First-principles data

Within DFT (r2SCAN), δ-TiCu is found to have a ΔH_f of -0.04 eV per atom. As measured, TiCu (P4/nmm) has a formation enthalpy of -22.25 kJ/mol (calorimetry).
Within DFT (r2SCAN), Pb2MgWO6 (R3) is found to have a ΔH_f of -2.10 eV per atom.